Computed values

Task: estimate the GGA-PBEsol result for CoCu2 in I4/mmm, No. 139.
Answer: a 2.452 Å, lattice parameter c 11.02 Å, density 9.329 g/cm3 and average nearest-neighbor distance 2.452 Å

Task: estimate the r²SCAN result for Cd substituting for Tl in Li2Tl in Cmcm (1 in 12).
Answer: a 4.681 Å, unit cell dimension b 10.21 Å, lattice parameter c 4.739 Å, ⟨d⟩ from the doped site to its 14 NNs 3.109 Å and per-atom volume change ΔV/V_0 -0.302 %

When TbScO3 (Pnma) is measured, a = 5.73, b = 7.916, c = 5.464 Å (orthorhombic perovskite, Pnma setting, powder X-ray diffraction, on the paper's own axes).
Task: estimate the revPBE+D3 result for orthorhombic perovskite terbium scandate.
Answer: a 5.732 Å, unit cell dimension b 7.915 Å and lattice parameter c 5.435 Å

Task: estimate the r²SCAN result for Si4GeSn3 in Cm, No. 8 (-2% uniaxial strain along [100]).
Answer: a 8.176 Å, unit cell dimension b 8.289 Å, lattice parameter c 5.966 Å, density 4.445 g/cm3, average nearest-neighbor distance 2.475 Å and minimum first-shell distance around Sn 2.561 Å

Measurements on CuCl (F-43m) find a = 5.41 Å (zincblende (B3), 298 K).
Task: estimate the GGA-PBEsol result for γ-copper monochloride.
Answer: a 5.290 Å

Measurements on HfAl2 (P63/mmc) find a = 5.23, c = 8.651 Å (Zn2Mg type).
Task: estimate the rVV10 result for C14 HfAl2.
Answer: a 5.252 Å and lattice parameter c 8.703 Å

Task: estimate the HSE06 result for Cs2PdS2 in Immm, No. 71.
Answer: a 3.707 Å, unit cell dimension b 7.580 Å, lattice parameter c 10.46 Å, density 4.931 g/cm3, average nearest-neighbor distance 2.851 Å and minimum atomic pair distance r_min 2.393 Å

Q: What does r²SCAN give for a bismuth-on-aluminum substitution in chalcopyrite copper aluminium disulphide (1 in 10)?
A: The a is 5.326 Å, the lattice parameter c is 10.65 Å, the ⟨d⟩ from the doped site to its 4 NNs is 2.666 Å and the per-atom volume change ΔV/V_0 is 2.875 %.